Computed values

Formula & Space group & Case & Method & Remark & Result & measured \\
\hline
infinite-layer CaCuO₂ & - & -1.5% [110] uniaxial strain & PET-MAD-S 1.6 (machine-learned potential) & - & V/N 11.5 A^3/atom & - \\
C5H10Cl2CuN4 & P-1 & - & r2SCAN+rVV10 & - & N_v at 300 K 1.5e+21 per cm³; E(VB) − E(VB−1) in the spin channel of the valence-band maximum 0.09 eV; absolute energy difference between the majority- and minority-spin VBMs 0.00 eV & - \\
C12H14CuO7P2 & C2/c & - & r2SCAN+rVV10 & - & average Bader volume of Cu 9.1 Å³; average Bader volume of H 5.1 Å³; average Bader volume of C 12.0 Å³; average Bader volume of P 3.4 Å³; average Bader volume of O 15.6 Å³ & - \\
PdPt & I4₁/amd, No. 141 & - & r2SCAN+SOC & - & magnetic anisotropy constant K -3.71 MJ/m³; magnetic anisotropy ΔE -0.35 meV per magnetic atom; spin magnetisation 0.34 T & - \\
C6H9N3S2 & P21 & at 1 GPa & rVV10 & - & largest C–ligand distance in the first coordination shell 1.692 Å; relative change in volume ΔV/V_0 -9.992 % & - \\
CsSrTiI₆ & P1, No. 1 & - & HSE06 hybrid DFT & - & calculated lowest direct bandgap 2.38 eV; calculated band gap in the presence of spin-orbit coupling 2.32 eV & - \\
Ba6YCu3O11 & Cm & - & r2SCAN meta-GGA & - & bulk-to-shear modulus ratio 2.29; longitudinal sound velocity 4.67 km s⁻¹; shear wave velocity 2.45 km s⁻¹; Debye-averaged speed of sound 2.74 km s⁻¹; Debye characteristic temperature 318 K; minimum lattice thermal conductivity 0.81 W/mK & - \\
YB₄ & P4/mbm, No. 127 & O-for-B substitution (site 1 of 3), 1 of 32 replaced & r2SCAN meta-GGA & - & substitutional energy 1.03 eV & - \\
NaLuSe2 & R-3m & - & r2SCAN+rVV10 & - & V_zz(Na) -0.137 ×10²¹ V/m²; Na quadrupolar asymmetry parameter η_Q 0.00; Na NQCC (absolute value) 0.345 MHz; highest-frequency Na NQR line 0.172 MHz; V_zz(Lu) 0.85 ×10²¹ V/m²; Lu quadrupolar asymmetry parameter η_Q 0.00 & - \\
TaNbAsBi & Pmm2, No. 25 & - & HSE06 hybrid DFT & without LO-TO splitting & highest-frequency Γ mode without LO–TO splitting 260 1/cm & - \\
InAl₂C & P6₃/mmc, No. 194 & pressure: 2 GPa & r2SCAN meta-GGA & - & relative change in volume ΔV/V_0 -1.758 % & - \\
(CoₓNi₁₋ₓ)₂MnGa (x = 0.75) & Fm3̄m, No. 225 & random-alloy phase & r2SCAN meta-GGA & - & average sphere-integrated spin moment magnitude per Co atom 1.06 Bohr magnetons; average sphere-integrated spin moment magnitude per Ni atom 0.50 Bohr magnetons; average sphere-integrated spin moment magnitude per Mn atom 3.16 Bohr magnetons; average sphere-integrated spin moment magnitude per Ga atom 0.07 Bohr magnetons & - \\
AuCu3-type NdPt₃ & - & - & r2SCAN meta-GGA & - & average Bader volume of Nd 15.3 Å³; average Bader volume of Pt 19.2 Å³ & - \\
MgInSn₃ & Ama2, No. 40 & - & r2SCAN meta-GGA & - & Im ε_inter at ħω = 3 eV 16; Im ε_inter at ħω = 5 eV 4.1 & - \\
Cu₂InGaTe₄ & I4̄2m, No. 121 & p-type carriers & HSE06+SOC & - & maximum power factor per unit relaxation time (PF/τ) for Seebeck magnitudes ≥ 100 μV/K at 900 K 31 ×10¹⁰ W/(m K² s) & - \\
V₆RuRh₅ & P2/m, No. 10 & - & r2SCAN meta-GGA & - & formation energy from the elements -0.40 eV per atom & - \\
wolframite-type FeVO₄ & - & - & r2SCAN+U & - & formation energy from the elements -2.04 eV per atom & FeVO4 (P-1): formation enthalpy = -2.0072 eV/atom (298 K) \\
InAlP2 & I-42d & - & B1WC & - & V/N 22.4 A^3/atom & - \\
GeO₂ & I4̄, No. 82 & - & MACE-MPA-0 (machine-learned potential) & without LO-TO splitting & highest-frequency Γ mode without LO–TO splitting 869 1/cm & GeO2 (rutile, P42/mnm): highest zone-centre phonon = 870 cm⁻¹ (single crystal, B2g, Raman) \\
YTi₂Nb & P4/mmm, No. 123 & - & r2SCAN meta-GGA & - & Im ε_inter at ħω = 0.5 eV 68; Im ε_inter at ħω = 0.75 eV 58; Im ε_inter at ħω = 1 eV 48; Im ε_inter at ħω = 1.25 eV 26; Im ε_inter at ħω = 1.5 eV 23; Im ε_inter at ħω = 2 eV 20 & - \\
Sr₂GdO₄ & Pbam, No. 55 & (1 0 1) face, O termination above O and Sr & r2SCAN meta-GGA & - & local magnetic moment of the topmost O atoms 0.10 Bohr magnetons; local magnetic moment of the topmost Gd atoms 6.70 Bohr magnetons & - \\
WTeO₆ & P6/mmm, No. 191 & (112̄0) in-plane biaxial strain of +1.2% & r2SCAN meta-GGA & - & perpendicular strain ε_⊥ along the (112̄0) normal -0.363 % & - \\
Y₂ZnSe₄ & Fd3̄m, No. 227 & Se self-interstitial, in the growth regime where the defect forms most readily & r2SCAN+rVV10 with HSE06 band edges & - & ΔE_f(q = +2) with the Fermi energy at the VBM 1.13 eV; ΔE_f(q = +1) with the Fermi energy at the VBM 1.35 eV; ΔE_f(q = 0) with the Fermi energy at the VBM 1.70 eV & - \\
BiVO(PO4) & P-1 & - & r2SCAN+U & - & net magnetic moment μ 0.00 μB/atom & - \\
NiGeF₆ & R3̄, No. 148 & - & r2SCAN+U & - & net magnetic moment μ 0.00 μB/atom & - \\
YbTcO3 & R3c & - & r2SCAN meta-GGA & - & magnetic moment on the ytterbium atom 0.52 Bohr magnetons; magnetic moment on the technetium atom 1.47 Bohr magnetons; magnetic moment on the oxygen atom 0.12 Bohr magnetons & - \\
MgCdSeS & R3m, No. 160 & 300 K & r2SCAN+rVV10 & - & median mean free path of heat carriers 27 nm; median phonon group velocity (heat-carrying modes) 2.3 km s⁻¹; median phonon scattering time for heat-carrying modes 16 ps & - \\
Ca3Ga2Sn2SiO12 & I41/acd & - & r2SCAN meta-GGA & - & energy above the hull (EAH) 0.0 meV per atom; atomization energy per atom 5.50 eV per atom; ρ 4.91 g/cm3; formation energy per atom including spin-orbit coupling -2.640 eV per atom & - \\
Cs3Pu2Br5Cl2 & I4/mmm & - & r2SCAN+rVV10 & - & V/N 40.4 A^3/atom & - \\
ZrCu2Sn & Fm-3m & - & HSE06 hybrid DFT & - & calculated bandgap energy 0.00 eV & - \\
KN₃ & R3̄m, No. 166 & - & optB88-vdW & - & V/N 20.2 A^3/atom & KN3 (I4/mcm): volume = 16.62 Å³/atom (diffraction) \\
Sr₂BiMnS₅ & Cmc2₁, No. 36 & 300 K & r2SCAN meta-GGA & - & frequency ω at which the normalized cumulative κ_L of 100 nm grains reaches 50% 41 1/cm; frequency ω at which the normalized cumulative κ_L of 100 nm grains reaches 90% 124 1/cm & - \\